Computed values

- Sr$_3$TeSe$_2$ (P-3m1, #164): r²SCAN and r²SCAN+rVV10 frequency of the highest polar LO mode 194 cm-1
- rock-salt VO: AM05 unit-cell parameter a 4.177 angstrom; vs experiment: a = 4.09 Å (NaCl type, at 1:1 composition, vacancies on both sublattices)
- Y$_2$Ni$_4$RhSi$_3$ (P-4m2, #115): r²SCAN R(450 nm) 48 %, R(550 nm) 56 %, R(633 nm) 56 %, R(650 nm) 56 %
- LaZn2AsN (Cmcm): r²SCAN average QTAIM atomic volume of La 20.8 Å3, average QTAIM atomic volume of Zn 13.3 Å3, average QTAIM atomic volume of As 22.7 Å3, average QTAIM atomic volume of N 15.6 Å3
- B3 BeTe (110)/tetragonal CuInSe$_2$ (110) interface: r²SCAN+rVV10 with dielectric-dependent hybrid r²SCAN band edges (remark: this method missed its lab check) conduction-band offset (BeTe minus CuInSe$_2$) 1.81 eV
- MgZnSeS (Pna2$_1$, #33): r²SCAN ρ 3.661 g/cm3, average nearest-neighbor distance ⟨d$_{NN}$⟩ 2.396 angstrom, unit-cell parameter a 6.984 angstrom, b 8.024 angstrom, c lattice constant 6.499 angstrom, mean S–neighbor distance (4 nearest neighbors) 2.395 angstrom
- NaK$_2$OCl (P4/mbm, #127): SevenNet-l3i5 (machine-learned potential) bulk modulus K 22 GPa
- chalcopyrite LiInS$_2$ (I-42d, #122): r²SCAN lowest zone-center optical phonon frequency (negative if imaginary) 88.03 cm-1, direction-averaged optical dielectric constant 4.615, zero-frequency electronic refractive index (directional average) 2.148, double refraction (n$_e$ − n$_o$) 0.062; vs experiment: LiInS2 (Pna21): refractive index = 2.0595 (at 10600 nm, greatest principal value, 293 K)
- Ti$_4$RhAg (P4/mmm, #123): r²SCAN shear elastic modulus 65.7 GPa, Young's modulus of elasticity 171 GPa, Poisson's ratio σ 0.30, ρ 6.86 g/cm3, hydrostatic bulk modulus 141 GPa, universal anisotropy 0.73
- MgCd$_3$SeTe$_3$ (P3m1, #156), [11-20] axis strained uniaxially by +0.75%: r²SCAN lowest zone-center optical phonon frequency (negative if imaginary) 24.82 cm-1
- Sc$_2$PdZn (Immm, #71): r²SCAN+SOC near-Fermi-level density of states (DOS, window half-width ≈ 0.4 eV) 0.629 states/eV per atom
- Ca$_3$RuGa$_3$Ge$_2$ (P-62m, #189): r²SCAN R(450 nm) 49 %, R(550 nm) 49 %, R(633 nm) 48 %, R(650 nm) 47 %
- Ca3C3Te (P-6m2): HSE06 theoretical band gap 1.4 eV
- RbTl$_2$PbBr$_5$ (Immm, #71): r²SCAN+rVV10 ΔE$_{hull}$ 103 meV atom⁻¹, cohesive energy of the solid 2.91 eV per atom, ρ 5.10 g/cm3, formation energy E$_f$ calculated with spin–orbit coupling (SOC) -1.063 eV per atom
- LaAuAl2 (Cmcm): r²SCAN bulk modulus K 89 GPa
- NiPt8 (I4/mmm), (100) surface, ending in half a plane of NiPt2 over 3 Pt: r²SCAN on-site magnetic moment μ of the outermost Ni atoms 1.24 μ_B
- Ba$_4$TiSb$_4$ (P4$_2$/nmc, #137), niobium at the titanium position (NbTi): r²SCAN+rVV10 with HSE06 band edges (remark: further charges may be stable) E$_{ZPL}$ (hole capture, initial charge 0) 0.88 eV, lattice reorganization energy λ (h⁺ capture, initial q = 0) 0.18 eV, mean phonon energy ħω for hole capture at q = 0 17 meV, emission peak energy for radiative hole capture in charge state 0 0.70 eV
- FeCr2Te4 (C2/m): r²SCAN electric field gradient V$_{zz}$ at Fe 10.2 ×10²¹ V/m², Fe quadrupolar asymmetry parameter η$_Q$ 0.73, electric field gradient V$_{zz}$ at Cr 0.42 ×10²¹ V/m², Cr quadrupolar asymmetry parameter η$_Q$ 0.63, size of the Cr NMR quadrupolar coupling C$_Q$ 1.51 MHz, highest Cr NQR frequency 0.804 MHz
- RhSi (P2$_1$/c, #14): PBEsol volume 13 Å³ per atom; vs experiment: volume = 13.04 Å³/atom (diffraction)
- MgVO$_2$ (R-3m, #166): r²SCAN+U shifted to the HSE06 gap ordinary refractive index at 589 nm 2.10, refractive index n in the crystallographic c direction at λ = 589 nm 1.96
- Nb$_{14}$MoRu (Cmmm, #65): r²SCAN occupation n_4d per Nb atom 4.2, Nb 4d-band center vs. E$_F$ (occupied states) -1.78 eV, occupation n_4d per Mo atom 5.3, Mo 4d-band center vs. E$_F$ (occupied states) -1.96 eV, occupation n_4d per Ru atom 7.2, Ru 4d-band center vs. E$_F$ (occupied states) -2.74 eV
- Ti4Mn2O (Fd-3m), no spin: r²SCAN shear elastic modulus 102 GPa, Young's modulus of elasticity 262 GPa
- Sr$_2$CoN (P4/mmm, #123): r²SCAN+rVV10 real part of the dielectric function at 633 nm 4.9, Im(ε) at 633 nm 11
- Ta5W4 (I4/mmm), (310) surface: r²SCAN WF 4.0 eV